First-principles data

1. LaBiMoO6 (Pcca): r2SCAN+U ρ_calc 6.83 g/cm^3, decomposition energy (negative if stable) 13 meV per atom
2. L10 PdZn (P4/mmm): r2SCAN meta-GGA phonon-limited basal-plane resistivity at 300 K 5.038 μΩ cm, c-axis electron-phonon resistivity at 300 K 2.775 μΩ cm, electron-phonon mass enhancement parameter λ 0.179, electron MFP at 300 K 30.34 nm
3. BaCu2S2 (I4/mmm), +1.5% (001) biaxial strain: GGA-PBEsol frequency of the lowest Γ-point optical mode (negative values denote imaginary frequencies) 73.89 cm^-1
4. LiBC (P63/mmc), under an applied pressure of 3 GPa: PW91 mean atomic volume 7.5 Å³ per atom
5. Hg3Se2Br2 (P-4m2): r2SCAN+rVV10 net magnetization 0.00 μB per atom
6. PtZnGa (F-43m), wavelength: 532, thickness: 10: GGA-PBE chroma 22, solar absorptance αs (flat surface) 24 %, visible light transmittance of a 10 nm thick film 42 %, spectral bandwidth of optical hyperbolicity 0.00 eV
7. KPt2Si2 (I4/mmm), spin-unpolarized: r2SCAN meta-GGA ρ_calc 8.45 g/cm^3, cohesive energy per atom 4.84 eV/atom, electronic density of states at the Fermi level N(EF) 0.41 per eV per atom
8. double perovskite Cs2KInF6: r2SCAN meta-GGA mean atomic volume 19.9 Å³ per atom
9. Sc4IrB2As (I4/mcm): r2SCAN meta-GGA mean atomic volume 15.8 Å³ per atom
10. BiScS3 (Pnma): r2SCAN meta-GGA ρ_calc 5.16 g/cm^3, decomposition energy (negative if stable) 26 meV per atom, cohesive energy per atom 4.32 eV/atom
11. K4InBr5 (I4/m): the Bethe-Salpeter equation (on r2SCAN's bands) Eb^BSE (lowest singlet exciton) 1.132 eV, energy separation from S1 to the first bright excitonic state 0.000 meV, splitting between the lowest singlet and the first non-dark singlet 0.000 meV, total oscillator strength f_tot of the first bright exciton 2.04 per nm³, oscillator strength of the first bright exciton along its strongest polarization direction 6.1 per nm³, singlet–triplet energy gap ΔEST 534.0 meV
12. BaSrTi2O6 (R3m): r2SCAN+rVV10 ρ_calc 5.61 g/cm^3, decomposition energy (negative if stable) 9 meV per atom, cohesive energy per atom 6.61 eV/atom
13. Li3Sr5Ag (I4mm): GGA-PBE ΔEf -0.04 eV/atom
14. Ru2AlB2 (Cmmm): r2SCAN meta-GGA ρ_calc 7.93 g/cm^3, cohesive energy per atom 6.09 eV/atom, electronic density of states at the Fermi level N(EF) 0.319 per eV per atom
15. rock-salt ZrC, +3.38% [110]/[001] shear strain: DFT-LDA DOS within ~0.2 eV of EF 0.151 states/eV per atom, mean Fermi velocity ⟨vF⟩ 5.369 10⁵ m/s, elastic strain energy 7.294 meV per atom, shearing stress (τ) 5.579 GPa
16. NaScAs2O7 (C2): r2SCAN meta-GGA electron effective mass 0.57 m_e
17. Ga5Al3P4As4 (Cm): SevenNet-l3i5+D3(BJ) (machine-learned potential) frequency of the lowest Γ-point optical mode (negative values denote imaginary frequencies) 59.75 cm^-1
18. NiAs-type TiS: GGA-PBEsol elastic tensor component C13 108.8 GPa, elastic tensor component C33 328.6 GPa, elastic tensor component C44 181.8 GPa, Hill-averaged Poisson ratio 0.223, polycrystalline longitudinal sound velocity 7.946 km/s, vt (polycrystal) 4.743 km/s
19. BiB2O3F3 (P1): HSE06 with spin-orbit coupling calculated electronic band gap 5.00 eV
20. NaPb2SbS4 (Fmm2): r2SCAN meta-GGA hole effective mass in the heaviest direction 0.66 m_e, m*_DOS,h 0.41 m_e, vertical energy spacing from the valence band edge to the next band below 0.11 eV, smallest energy separation to the next band among states near the valence band maximum 0.02 eV, highest conduction- or valence-band effective mass m* in any direction 2.54 m_e
21. PbSO3 (R3m): r2SCAN meta-GGA ρ_calc 5.93 g/cm^3, decomposition energy (negative if stable) 170 meV per atom, cohesive energy per atom 4.18 eV/atom; vs experiment: PbSO3 (scotlandite, monoclinic, P21/m): density = 6.37 g/cm³ (directly measured)
22. TmNi2Be3 (P6/mmm): GGA-PBE (remark: 4f moments left out) net magnetization 0.00 μB per atom
23. Ta2TeSe2S (P3m1): rev-vdW-DF2 mean atomic volume 22.6 Å³ per atom
24. RuCu2Al (Fm-3m): WC mean atomic volume 12.7 Å³ per atom
25. vacancy-ordered double perovskite Rb2ZrCl6: GGA-PBE ρ_calc 2.75 g/cm^3, decomposition energy (negative if stable) -98 meV per atom, cohesive energy per atom 3.83 eV/atom; vs experiment: density = 2.94 g/cm³ (298 K)
26. Fe2(OH)F5 (C2): r2SCAN+U largest atom-resolved magnetic moment 4.06 μB, magnetization 0.00 T, E(lowest non-FM order) − E(FM) -130 meV per magnetic atom
27. CaZn3Ga2 (P6/mmm): r2SCAN meta-GGA net magnetization 0.00 μB per atom
28. CaNiGa2 (Cmcm): r2SCAN meta-GGA mean atomic volume 18.0 Å³ per atom; vs experiment: volume = 18.29 Å³/atom (293 K, diffraction)
29. Ba2Mn3As4 (Ibam): r2SCAN meta-GGA net magnetization 0.00 μB per atom
30. SrNi2Si4 (I4/mmm): r2SCAN meta-GGA ρ_calc 4.06 g/cm^3, cohesive energy per atom 4.54 eV/atom, electronic density of states at the Fermi level N(EF) 0.50 per eV per atom
31. CsCl-type CaCd: DFT-LDA elastic tensor component C44 36.21 GPa, Hill-averaged Poisson ratio 0.269, polycrystalline longitudinal sound velocity 3.794 km/s, vt (polycrystal) 2.134 km/s, Debye temperature (elastic) 240.6 K
32. LaNiO3 (Pnma): r2SCAN meta-GGA calculated electronic band gap 0.00 eV; vs experiment: LaNiO3 (phase not stated): band gap = 0 eV (metallic, no gap)